Formula, Space group, System, Theory, Remark, Result, experiment
Mn5CrO8, C2/m, -, r²SCAN+U, -, electron effective mass 1.60 m0, -
NiFeHfO5, P2_1/c, -, r²SCAN+U, -, formation energy -2.25 eV/atom, -
KCuPaTe3, Cmcm, -, r²SCAN+rVV10, -, "density-of-states mass of conduction electrons 7.9 m0; electron effective density of states (Nc) at 300 K 5.6e+20 cm^-3; energy distance to the next-lowest conduction band with the same spin orientation 0.00 eV; m*_DOS,h 23 m0; valence band effective density of states Nv at 300 K 2.8e+21 cm^-3; energy separation to the next valence band of the same spin 0.00 eV", -
TiN, F-43m, -, r2SCAN, -, mean atomic volume 12.0 Å³/atom, TiN (Fm-3m): volume = 9.51 Å³/atom (diffraction)
Zr2TiN3, I4/mmm, -, r2SCAN, -, daylight transmittance of a 10 nm film 62 %; width of the hyperbolic frequency range 0.14 eV; interband ε2 averaged over 800–2500 nm 21, -
hexagonal PdTe(10-10)/chalcopyrite CuBS2(110) interface, -, -, r²SCAN+rVV10, this method failed a lab check: work of separation, work of separation 0.37 J m⁻², -
AgBi2InSe5, Cmc2_1, -, r²SCAN shifted to the HSE06 gap + spin-orbit coupling, -, calculated absorption edge offset above Eg 0.22 eV; threshold energy for direct absorption of 10 per micrometer 1.94 eV; direct contribution to the absorption coefficient at 589 nm 17 per μm; ideal solar cell efficiency for a 0.5 μm thick absorber with direct absorption only 27.3 %, -
"amorphous aluminum silicon barium oxide (Si/(Al+Si+Ba) = 0.22, Ba/(Al+Si+Ba) = 0.06)", -, -, r²SCAN+rVV10, a learned potential made the glass, "constant-volume specific heat (harmonic approximation, 500 K) 0.895 J g⁻¹ K⁻¹; constant-volume specific heat (harmonic approximation, 600 K) 0.945 J g⁻¹ K⁻¹", -
MgHg3S4, P-43m, manganese atom occupying a magnesium lattice site (Mn_Mg), r²SCAN+rVV10 with HSE06 band edges, -, zero-phonon line for electron capture in charge state +1 1.08 eV; lattice relaxation energy for electron capture by the +1 charge state 0.34 eV; mean energy of the phonons coupled to electron capture by a center of charge +1 30 meV; emission maximum assuming radiative electron capture by a center of charge +1 0.74 eV, -
BaPdAgSb2, I-4m2, -, r²SCAN+rVV10, -, density of states at the Fermi level 0.28 per eV per atom, -
amorphous hafnium tungsten oxide (W/(Hf+W) = 0.17), -, -, r²SCAN+rVV10, a learned potential made the glass, density ρ 8.39 g/cc, -
ZnHfN2, I41/amd, -, HSE06, -, calculated minimum direct band gap 2.405 eV, -